| Element | First ionization potential (kJ/mol) |
|---|---|
| Rn | 1037 |
| Cu | 745 |
| Gd | 593 |
| Mg | 738 |
| S | 1000 |
| Bk | 598 |